First-principles data

Q: What does r²SCAN give for Nb12In3Al (space group Pmmm, orthorhombic)?
A: The formation energy relative to the convex hull is 33 meV/atom, the atomization energy per atom is 5.59 eV/atom, the density of states at the Fermi level is 1.39 per eV per atom, the unrenormalized Sommerfeld coefficient γ_0 is 52.6 mJ/(mol K²) and the density ρ is 8.39 g cm⁻³.

Q: What does r2SCAN+rVV10 give for hexagonal LaCl3?
A: The phonon entropy S_ph(50 K) is 13.6 J/(mol K), the phonon entropy S_ph(100 K) is 46.0 J/(mol K), the phonon entropy S_ph(200 K) is 100.4 J/(mol K), the phonon entropy S_ph(298 K) is 137.2 J/(mol K), the phonon entropy S_ph(600 K) is 204.8 J/(mol K) and the phonon entropy S_ph(1000 K) is 255.6 J/(mol K).
In experiments on it, the standard entropy is 137.6 J/(mol K) (298.15 K, calorimetric value).

Q: What does r²SCAN give for Nb3V3N (space group Fd-3m, cubic)?
A: The formation energy relative to the convex hull is 0.0 meV/atom, the atomization energy per atom is 5.95 eV/atom, the density of states at the Fermi level is 0.84 per eV per atom, the unrenormalized Sommerfeld coefficient γ_0 is 13.86 mJ/(mol K²) and the density ρ is 7.51 g cm⁻³.

Q: What does r²SCAN give for Hf2CoRh (space group Fm-3m)?
A: The formation energy relative to the convex hull is 57 meV/atom, the atomization energy per atom is 6.34 eV/atom, the density of states at the Fermi level is 0.52 per eV per atom, the unrenormalized Sommerfeld coefficient γ_0 is 4.88 mJ/(mol K²), the density ρ is 12.9 g cm⁻³ and the formation energy E_f calculated with spin–orbit coupling (SOC) is -0.631 eV/atom.

Q: What does r²SCAN give for HfNiRuGa (space group F-43m, cubic)?
A: The formation energy relative to the convex hull is 86 meV/atom, the atomization energy per atom is 5.59 eV/atom, the density of states at the Fermi level is 0.58 per eV per atom, the unrenormalized Sommerfeld coefficient γ_0 is 5.52 mJ/(mol K²), the density ρ is 11.63 g cm⁻³ and the formation energy E_f calculated with spin–orbit coupling (SOC) is -0.557 eV/atom.

Q: What does r²SCAN give for Nb5Pt4Au (space group P4/mmm, tetragonal)?
A: The formation energy relative to the convex hull is 11 meV/atom, the atomization energy per atom is 6.42 eV/atom, the density of states at the Fermi level is 0.58 per eV per atom, the unrenormalized Sommerfeld coefficient γ_0 is 13.6 mJ/(mol K²), the density ρ is 14.61 g cm⁻³ and the formation energy E_f calculated with spin–orbit coupling (SOC) is -0.597 eV/atom.

Q: What does PBEsol+DMFT give for TiCoSi (space group Pnma, orthorhombic) (uniaxial [100] strain of -2%)?
A: The electronic heat capacity coefficient is 7.917 mJ/(mol K²).

Task: estimate the r²SCAN result for AuOF (space group R-3, rhombohedral).
Answer: phonon entropy S_ph(50 K) 11.7 J/(mol K), phonon entropy S_ph(100 K) 29.1 J/(mol K), phonon entropy S_ph(200 K) 56.4 J/(mol K), phonon entropy S_ph(298 K) 77.7 J/(mol K), phonon entropy S_ph(600 K) 123.0 J/(mol K) and phonon entropy S_ph(1000 K) 159.6 J/(mol K)